DFT results

## V6GeP (Pm-3)
r²SCAN results
bulk modulus B0: 210 GPa

## ordered Mg0.75Hg0.25Se (P-43m)
r²SCAN+rVV10 results
bulk modulus B0: 51 GPa

## AlAu3Pd4(100) (I4/mmm), 4.1-Å-thick slab
r²SCAN results
workfunction: 5.1 eV

## ordered Ta1.5Nb2.5Au (Amm2)
r²SCAN results
mean separation ⟨d⟩ between niobium and its 14 closest neighbors: 3.043 angstrom

## Xe (Fm-3m)
HSE06+BSE results
binding energy Eb of the lowest-energy direct exciton: 1.573 eV
lowest bright exciton energy: 5.810 eV
RI at 589 nm (incl. excitons): 1.599
observed: Xe (solid, Fm-3m): exciton binding energy 1 eV (Γ(3/2) exciton series, VUV absorption exciton series), refractive index 1.49 (40 K)

## antiferroelectric sodium cyanide(111) (Pmmn), outermost layer N, subsurface Na
r²SCAN results
calculated surface bandgap Eg: 5.67 eV

## P42/nmc ZrO2(001) on I-42m Cu2ZnGeS4(001)
r²SCAN+rVV10 with HSE06 band edges results
valence-band offset (ZrO2 minus Cu2ZnGeS4): -3.36 eV
conduction-band offset (ZrO2 minus Cu2ZnGeS4): 0.68 eV

## UNa2TeO7 (Ama2)
r²SCAN results
largest component of the Pockels tensor: 1.70 pm/V
largest EO figure of merit n³r: 12.3 pm/V
maximum n³r/ε with ε along the applied field: 1.02 pm/V

## F-43m AlSb (100) covered by Fm-3m Ir (100)
r²SCAN+rVV10 results
remark: this method failed a lab check: work of separation
work of separation (WoS): 4.16 J m⁻²

## Ga0.0625Al0.9375As–AlP0.375As0.625 heterointerface, pseudomorphic on Ga0.0625Al0.9375As(001)
HSE06 with spin–orbit coupling results
conduction-band offset (AlP0.375As0.625 minus Ga0.0625Al0.9375As): -0.227 eV
valence-band offset (Ga0.0625Al0.9375As minus AlP0.375As0.625): 0.149 eV
calculated Eg(Al0.9375Ga0.0625As): 1.990 eV
calculated Eg(AlAs0.625P0.375): 1.911 eV

## Sc3AsSe2 (C2/c)
r²SCAN results
modulus of rigidity: 53 GPa
modulus of elasticity: 133 GPa

## Be3Cd4Si3O12Te (P-43n), 600 K
r²SCAN results
heat-carrier mean free path (median): 59 nm
median heat-carrier speed: 2.4 km s⁻¹
κ-weighted median phonon relaxation time: 17 ps

## cotunnite (lead chloride), sheared by +0.75% between the [010] and [100] axes
r²SCAN results
remark: without LO-TO splitting
highest-frequency Γ mode without LO–TO splitting: 223 cm^-1

## tellurium dioxide (P-1)
r²SCAN+rVV10 results
K/G: 1.99
longitudinal sound velocity: 3.23 km s⁻¹
vt: 1.77 km s⁻¹
average acoustic velocity: 1.97 km s⁻¹
ΘD: 238 K
lower limit of lattice thermal conductivity: 0.62 W/(m·K)
observed: TeO2 (P43212): mean speed of sound 1.907 km/s (single crystal, 303 K); TeO2 (paratellurite, P41212): transverse speed of sound 616 m/s (single crystal, slow shear mode, minimum over propagation directions); TeO2 (tetragonal, P41212): longitudinal speed of sound 3.512 km/s (298 K, Hill average from single-crystal constants, ultrasonic pulse), Debye temperature 232 K (single crystal, calorimetric, low-temperature limit, from heat capacity at 0.06-0.28 K, relaxation calorimetry)

## BeHf2GeTe (P-6m2)
r²SCAN+rVV10, at 300 K with vibrations results
phonon-corrected volume V at 300 K from the r2SCAN meta-GGA: 18.26 Å³ per atom

## VCs3Cl7 (P4/mbm)
r²SCAN+U+rVV10 results
density-of-states mass of conduction electrons: 2.5 m0
effective density of states at the conduction band edge at 300 K: 9.8e+19 cm⁻³
gap to the next-higher conduction band in the same spin channel: 0.04 eV
energy of the opposite-spin conduction band minimum above the CBM: 0.85 eV
hole effective mass: 4.7 m0
valence-band density-of-states effective mass: 12 m0